First-principles data

When tetragonal CaBiSe2F in P4/nmm (at 300 K) is calculated with r2SCAN+rVV10, the cubic force at classical thermal amplitudes (% of harmonic) is 21, the four-phonon share of heat-carrying phonon scattering in per cent is 8 and the coherence contribution to lattice thermal conductivity in percent is 7.
We ran r2SCAN+rVV10 on a-Ag16Si26S58 (at.%) (remark: a learned potential made the glass) and found that its dielectric constant (electronic part) is 5.44 and its static permittivity ε_s is 9.41.
When trigonal W3SSe5 in P3m1 is calculated with rVV10 (remark: without LO-TO splitting), the highest optical phonon frequency at Γ is 342 cm-1.
We ran r2SCAN+U on monoclinic Sr2MnNbO6 in C2/c and found that its Néel point is 44 K, its mean-field ordering temperature is 84 K, its asymptotic Curie temperature is 10 K, its spin wave (SW) bandwidth W_SW is 20 meV, its maximum magnon propagation speed is 7.8 km s⁻¹ and its min. magnon speed is 0.99 km s⁻¹.
When tetragonal Sc2AgGa2 in P4/mbm is calculated with r2SCAN, the absorptive part of the interband relative permittivity at 0.5 eV is 49, the absorptive part of the interband relative permittivity at 0.75 eV is 35, the absorptive part of the interband relative permittivity at 1 eV is 39, the absorptive part of the interband relative permittivity at 1.25 eV is 23, the absorptive part of the interband relative permittivity at 1.5 eV is 17 and the absorptive part of the interband relative permittivity at 2 eV is 18.
We ran HSE06 on Ba2Cu2S3 in C2/m and found that its ΔH_f is -1.40 eV/atom.
When TiMnO3 in R3c (at 2.5 GPa) is calculated with r2SCAN, the mean atomic volume is 10.5 Å³/atom. As measured, TiMnO3 (R-3) at ambient pressure has a volume of 10.89 Å³/atom (diffraction).
When cubic TiAgNiGa in F-43m is calculated with LAK, the ΔH_f is -0.09 eV/atom.